| crystal | symmetry | case | theory | result | experimental value |
|---|---|---|---|---|---|
| cubic MgTe | Fm-3m, no. 225 | - | DFT-r2SCAN | enthalpy of formation -1.0 eV per atom | MgTe (P63mc): formation enthalpy -208 kJ/mol, or -1.08 eV/atom (powder, tabulated experimental enthalpy) |
| orthorhombic PbSeS | P21212, no. 18 | 2/2 SL | DFT-r2SCAN | theoretical energy gap 0.7 eV | - |